Reported measurements

| compound | volume of the unit cell [Å³], experimental |
|---|---|
| Rb2GeO3 (P21/c, 72 atoms per cell, diffraction) | 1420 |
| RbDyO2 (R-3m, hexagonal axes, 12 atoms per cell, diffraction) | 203.5 |